CoNiP (F4̄3m)
functional: r²SCAN
mean Co Bader volume: 10.6 Å3
mean Ni Bader volume: 10.7 Å3
mean P Bader volume: 13.1 Å3

K3Ag2NiCl8 (P-3m1)
functional: HSE
maximum magnitude of the atomic-sphere moment μ(Ni): 1.50 Bohr magnetons
maximum magnitude of the atomic-sphere moment μ(Ag): 0.10 Bohr magnetons

tungsten (Pm3̄n), uniaxial [111] strain of +2%, laterally clamped
functional: r²SCAN
E_strained − E_unstrained: 8.871 meV/atom
uniaxial stress (tension positive): 8.540 GPa

TlCeCu₂F₈ (I422)
functional: r²SCAN+U
F-site Vzz: 9.21 ×10²¹ V/m²
EFG asymmetry parameter η at the F site: 0.38

HfZr2Pt2 (P4/mbm)
functional: r²SCAN
dNN(Zr–Pt): 2.74 Å
dNN(Hf–Pt): 2.96 Å

NaCaBi (F4̄3m), carriers: electrons, per-atom: 0.1
functional: r²SCAN
Tc at 0.1 e/atom electron doping (r2SCAN): 0.0 K
anisotropic Tc at a doping of 0.1 electrons per atom (r2SCAN): 0.0 K
r2SCAN electron-phonon coupling constant λ at a doping of 0.1 electrons per atom: 0.28
α²F-weighted log-average phonon energy from r2SCAN with 0.1 excess electrons per atom: 10.9 meV

cubic Fe₃Si(110) contact on monoclinic Bi₂In₄S₉(001)
functional: r²SCAN+rVV10 with HSE06 band edges
remark: this method failed a lab check: a barrier's change between two metals on one substrate
φBn: 0.318 eV
φBp: 1.99 eV

MgMnV5O12 (P1)
functional: r²SCAN+U shifted to the HSE06 gap
calculated onset energy in excess of the band gap Eg: 0.07 eV
optical absorption edge at 10 μm⁻¹ (direct transitions only): 1.97 eV
direct contribution to the absorption coefficient at 589 nm: 9.3 per μm
photovoltaic efficiency limit of a 0.5 μm film from direct optical transitions: 24.5 %

Rb₃AsF₆ (R3)
functional: r²SCAN
average Bader charge of Rb: 0.91 e
average Bader charge of As: 2.04 e
average Bader charge of F: -0.79 e

CaCu₂P₂ (I4/mmm), (0 0 1) slab
functional: r²SCAN
surface energy σ: 0.64 J/m2

gallium vanadate (C2/m), holes in the valence band
functional: HSE06 + spin-orbit coupling
highest power factor normalised by the relaxation time at 300 K: 19 ×10¹⁰ W/(m K² s)
highest power factor normalised by the relaxation time at 600 K: 36 ×10¹⁰ W/(m K² s)
highest power factor normalised by the relaxation time at 900 K: 46 ×10¹⁰ W/(m K² s)

BaCaAuSi₃ (Fmmm)
functional: r²SCAN
Ba-site Vzz: -5.01 ×10²¹ V/m²
EFG asymmetry parameter η at the Ba site: 0.70
magnitude of e²qQ/h at the Ba site: 28.6 MHz
highest-frequency Ba NQR line: 15.4 MHz
Ca-site Vzz: 0.61 ×10²¹ V/m²
EFG asymmetry parameter η at the Ca site: 0.11

Cs₄Ge(P₂Se₆)₂ (Pca2₁)
functional: GGA-PBEsol
remark: it relaxed far from the starting structure
cell parameter a: 14.739 Å
cell parameter along the b axis: 7.409 Å
cell parameter along the c axis: 24.521 Å
observed: a = 14.327, b = 7.62, c = 24.63 Å (293 K, diffraction, on the paper's own axes)

MnPt₂Cu (P4/mmm)
functional: r²SCAN
distance to the convex hull: 22 meV/atom
atomization energy per atom: 5.09 eV/atom
ρ: 15.03 g/cm³
SOC-corrected formation energy: -0.450 eV/atom

F (Pbca)
functional: HSE06+D3(BJ)
harmonic mean of the directional hole effective masses: 7.092 mₑ

RhRu (Pm-3m)
functional: GGA-PBEsol
volume per atom: 13.8 Å³/atom

Sr₃Hf₂S₇ (Pnma), nonmagnetic calculation
functional: r²SCAN+rVV10
calculated smallest direct band-gap energy Eg,dir: 1.96 eV

cesium yttrium pyrophosphate (P2₁/c)
functional: r²SCAN
Cs-site Vzz: -6.53 ×10²¹ V/m²
EFG asymmetry parameter η at the Cs site: 0.41
magnitude of e²qQ/h at the Cs site: 0.542 MHz
highest-frequency Cs NQR line: 0.114 MHz
Y-site Vzz: 3.04 ×10²¹ V/m²
EFG asymmetry parameter η at the Y site: 0.49

KNaMnH₆ (P4₂/mmc)
functional: DSH
calculated electronic band gap: 4.69 eV

WMo₂Te₂Se₄ (P3m1)
functional: r²SCAN and r²SCAN+rVV10
high-frequency dielectric constant: 13.1
ionic dielectric constant ε_ion: 0.54
refr. index: 3.62
Δn: 1.581
sub-bandgap reflectance: 0.322
electronic contribution to the polarizability: 39.4 Å³ per formula unit

cubic InTe(100)/tetragonal AlInP₂(100) [zincblende (110)] junction
functional: r²SCAN+rVV10
remark: this method failed a lab check: work of separation
interface separation energy: 0.561 J/m2

VAgSb (P4/nmm)
functional: r²SCAN
formation energy: -0.02 eV/atom

HfTiZnAl (P4mm)
functional: r²SCAN
real relative permittivity (n² − k²) at 633 nm: -0.07
ε″(633 nm): 19

BaRhAl11 (C2/m)
functional: r²SCAN
unscreened intraband plasma energy: 5.47 eV
minimum unscreened plasma energy over polarizations: 4.11 eV
lowest plasmon energy ħω_pl: 14.56 eV
negative of the ratio of the real to the imaginary part of the permittivity at 633 nm: 0.61
opaque-surface solar absorptance α_sol: 26 %
visible transmittance T_vis at a film thickness of 10 nm: 14 %

Mg₄TiIn₅ (P4/mmm)
functional: r²SCAN
compression modulus: 55 GPa

SnV3O9 (Cc)
functional: r²SCAN+U
second-order elastic constant C44: 16.0 GPa
second-order elastic constant C55: 36.7 GPa
second-order elastic constant C66: 35.5 GPa
second-order elastic constant C15: -8.0 GPa
second-order elastic constant C25: 5.6 GPa
second-order elastic constant C35: 9.5 GPa

SiCl₃ (R3̄)
functional: HSE06+D3
cell parameter a: 6.405 Å
cell parameter along the c axis: 21.27 Å
ρ: 1.773 g/cm³
average nearest-neighbour interatomic distance: 2.028 Å
minimum first-shell distance around Cl: 2.028 Å
maximum first-shell bond length around chlorine: 2.028 Å

Mg₅Ga₅Sn (P6̄m2)
functional: r²SCAN
400–700 nm absorption cross section per volume of a sphere in water in the small-particle limit: 6.6 μm²/μm³
700–1350 nm absorption cross section per volume of a sphere in water in the small-particle limit: 1.8 μm²/μm³

Ga₇Al₅ (C2/m)
functional: r²SCAN
hyperbolic spectral bandwidth Δ(ħω): 0.00 eV
mean ε2 over 800–2500 nm (interband only, no Drude term): 118

PaBrCl₄ (Pnnm)
functional: r²SCAN+rVV10
distance to the convex hull: 76 meV/atom
atomization energy per atom: 4.23 eV/atom
ρ: 3.49 g/cm³
SOC-corrected formation energy: -1.975 eV/atom

MgCo₆P₄ (P6̄m2), (101̄0) slab, top layer a half-occupied layer of Mg, then 2 Co and, on the other side, top layer a half-occupied layer of Mg, then Co
functional: r²SCAN
mean surface energy γ: 2.04 J/m2
average tensile surface stress (τ11 + τ22)/2: 1.6 N/m

Mg2MoO4 (Pbca)
functional: r²SCAN+U
ρ: 4.53 g/cm³
formation energy with respect to competing phases: 86 meV/atom